HSEsol predicts that NdO₄V [No. 141] has a volume of 14.1 Å³/atom. Experiment gives it a volume of 14.39 Å³/atom (diffraction).
r2SCAN gives Ca₁₀O₂₄P₆Te [No. 147] an electrons per atom (filled shells, Te 5p) of 5.4 and a band centre from the valence band top (filled shells, Te 5p) of -0.29 eV.
r2SCAN predicts that the point defect V_{Rb}× in AuKRbSb [No. 11] (32-atom cell) (remark: doubtful: the result may have an error that comes from the set-up or the analysis) has a largest spin moment on one atom of 0.076 μB.
r2SCAN gives AuC₂PZr₄ [No. 187] a reflectance (450 nm) of 44 %, a reflectance (550 nm) of 40 %, a reflectance (633 nm) of 29 % and a reflectance (650 nm) of 31 %.
rev-vdW-DF2 gives C2F6 [C2/m] a lattice energy of 28.5 kJ/mol.
r2SCAN predicts that In3Ga3Bi [R-3] has a unscreened plasma energy of free electrons of 6.27 eV, a least unscreened plasma energy over polarisations of 6.04 eV, a lowest plasmon of 12.19 eV, a plasmonic quality −ε1/ε2 at 633 nm of 1.2, a sunlight absorbed by an opaque piece of 16 % and a daylight through a 10 nm film of 12 %.
HSE06 gives CsLaFe4P4 [P4/mmm] a calculated band gap of 0.00 eV.
HSE06 predicts that BaO [No. 176] has a calculated band gap of 2.43 eV. Experimentally, BaO (rocksalt, Fm-3m) has a band gap of 4.0 eV.
HSE06 predicts that Cd on In's site next to Mg on In's site in zinc-blende InP [F-43m] has a transition level above valence band (-1/-2) of 0.27 eV and a transition level below conduction band (-1/-2) of 1.08 eV.
r2SCAN predicts that Y3Mg2Zn [P4/mmm] has a states at the Fermi level of 0.81 per eV per atom.
SevenNet-0 (machine-learned potential) predicts that L21 AlCo₂Ti (+3.6% biaxial strain in the (001) plane) has a lowest optical phonon at the zone centre (negative if imaginary) of 96.11 cm⁻¹.
r2SCAN predicts that Bi₄Ge₃O₁₂ [No. 220] has a nearest neighbours (Ge–O) of 1.75 Å and a nearest neighbours (Bi–O) of 2.18 Å.